According to r2SCAN+U, BaNiNpO6 [C2] has a magnetic moment of 0.00 μB per atom. At the r2SCAN+rVV10 level, rhombohedral YOF(0001) deposited on orthorhombic AgCuS(001) shows a work of separation of 0.651 J/m², a shortest distance across of 2.20 Å and an interface dipole of -0.878 eV. According to r²SCAN, Al4 Cu1 Sc5 [P4/mmm] has an elastic constant (C11) of 126 GPa, an elastic constant (C12) of 50.6 GPa, an elastic constant (C13) of 73.9 GPa, an elastic constant (C33) of 91.7 GPa, an elastic constant (C44) of 84.7 GPa and an elastic constant (C66) of 76.3 GPa. According to r2SCAN+rVV10, AuSb [Cmcm] has a permittivity at 633 nm (ε1) of -13 and a permittivity at 633 nm (ε2) of 17. According to r²SCAN, Ca3 Ge4 Rh4 [Immm] has a colour CIELAB (L*) of 80, a colour CIELAB (a*) of 0.00, a colour CIELAB (b*) of 3 and a colour CIELAB (C*) of 3. At the r2SCAN+rVV10 level, ordered Ba0.5Sr0.5O [R-3m] shows a bulk modulus of 87 GPa. At the r²SCAN level, O5 Sr1 Zr2 [P-3] shows a volume of 13.8 Å³ per atom. According to r²SCAN, Sc5HfRh6 [Cmmm] has a states at the Fermi level of 0.49 per eV per atom. At the r²SCAN level, Ga1 Mg1 S4 Sc1 [Pnma] shows a distance to the next valence band of 0.00 eV. At the HLE16 level, AgZnAsO4 [I-4] (+1.5% biaxial strain in the (001) plane) shows a mean electronic relative permittivity of 2.763, a long-wavelength refractive index (mean over directions) of 1.662 and a birefringence (extraordinary less ordinary index) of -0.047. At the r2SCAN+rVV10 level, C11H14N2OS [P-1] shows a distance to the next valence band of 0.08 eV. According to r²SCAN, the (20-3) surface of Zr5O2N5 [C2/m] has a surface energy of 1.56 J/m². At the HSE06 level, Cl2 Hg3 Te2 [I2_13] shows a calculated band gap of 2.90 eV. As measured, it has a band gap of 2.63 eV (295 K, absorption edge). At the r²SCAN level, Ca2 Cu1 Zn3 [Fmmm] shows a formation energy of -0.23 eV per atom. At the r²SCAN level, MgSnO3 [P21/m] (-2.4% uniaxial strain along [010], other dimensions held) shows a lowest optical phonon at the zone centre (negative if imaginary) of 94.54 cm⁻¹. At the r²SCAN level, Ga1 N1 O1 Zn1 [Pmc2_1] shows a gap slope with pressure of 18.3 meV/GPa, a calculated gap slope with log volume of -2.93 eV, a calculated least direct gap slope with log volume of -3.04 eV and a hydrostatic bulk modulus of 160 GPa. At the r2SCAN+rVV10 level, In2 La1 Sb4 Sr2 [C2/m] shows a colour CIELAB (L*) of 71, a colour CIELAB (a*) of 1, a colour CIELAB (b*) of -5 and a colour CIELAB (C*) of 5. At the r²SCAN level, Ni4GaGe [Pmc21] shows a nearest neighbours (Ni–Ge) of 2.34 Å and a nearest neighbours (Ni–Ga) of 2.39 Å. According to r2SCAN with HSE06's shift, a-As8Ge28Se40Si24 (remark: a learned potential made the glass) has a refractive index at 1550 nm of 3.197. At the r²SCAN level, Ag1 O1 Sb1 Se1 [P4/nmm] shows a distance to the next valence band of 0.82 eV. According to r2SCAN+U, AgCrO2F2 [P21/m] has a nearest neighbours (Cr–O) of 1.60 Å, a nearest neighbours (Cr–F) of 1.89 Å and a nearest neighbours (Ag–O) of 2.11 Å. According to PBEsol, La1 Mg4 Y1 [F-43m] ((110) in-plane biaxial strain of -4.5%, no out-of-plane cell relaxation) has a lowest optical phonon at the zone centre (negative if imaginary) of 75.70 cm⁻¹. At the r²SCAN level, Au2 Ga1 Ti3 [P4/mmm] shows a states at the Fermi level per eV per atom of its element (Ti 3d) of 0.85, a states at the Fermi level per eV per atom of its element (Au 5d) of 0.12, a states at the Fermi level per eV per atom of its element (Ga 4s) of 0.015 and a states at the Fermi level per eV per atom of its element (Ga 4p) of 0.13. At the r2SCAN+U level, B3 O9 Sr3 V1 [R-3] shows an energy above hull of 0.0 meV/atom and a density of 4.32 g/cm³. At the r2SCAN+U level, Mg1 O12 P3 Ti1 W1 [Cc] shows a nearest neighbours (P–O) of 1.50 Å, a nearest neighbours (Ti–O) of 1.96 Å, a nearest neighbours (W–O) of 1.96 Å and a nearest neighbours (Mg–O) of 2.12 Å. At the Ziman's formula (on r2SCAN's electron-phonon coupling, with PBEsol's spin-orbit correction) level, Ge2 Lu3 Si2 [Immm] (spin-orbit: if heavy) shows a rise of the phonon-limited resistivity with temperature at 300 K in r2SCAN, with any correction for spin-orbit coupling of 0.370 % per K. At the r2SCAN+rVV10 level, K1 Nd1 S4 Si1 [P2_1] (at T = 600 K) shows a lattice thermal conductivity (a) of 0.68 W/(m K), a lattice thermal conductivity (b) of 0.71 W/(m K) and a lattice thermal conductivity (c) of 0.45 W/(m K). At the v2-sregTM level, a (100)-oriented Co1 Si1 Zr1 surface [P4/nmm] (16.7 Å thin film) shows a density of states within about 0.2 eV of the Fermi level of 0.736 states/eV per atom. At the r2SCAN+rVV10 level, Ba and Se on each other's sites in BaSe2 [C2/c] (charge: 0) (remark: ends as another defect, in which an exchanged atom lies far from the site that it was given) shows an energy to exchange two nearby atoms of 3.38 eV. At the r²SCAN level, a S-on-Cl substitution (2-fold site) in Cl6 Ir1 K2 Na1 [I4/m] (1 out of 18) shows a lattice constant a of 6.974 Å, a lattice constant c of 10.32 Å, a mean distance from the doped site to its nearest neighbour of 2.240 Å and a change in volume per atom of 0.174 %. According to r2SCAN+U+rVV10 shifted to the HSE06 gap, Cl6 Cs2 Mg1 Mn1 [Fm-3m] has a refractive index at long wavelengths of 1.76, an electronic permittivity of 3.10, a refractive index at 589 nm of 1.79, a Abbe number of 44, an onset of direct absorption at 1 per μm of 5.67 eV and a calculated onset above band gap of 0.54 eV. According to PBEsol, K1 Rh1 Se2 [P-3m1] has an electron effective mass of 0.33 electron masses.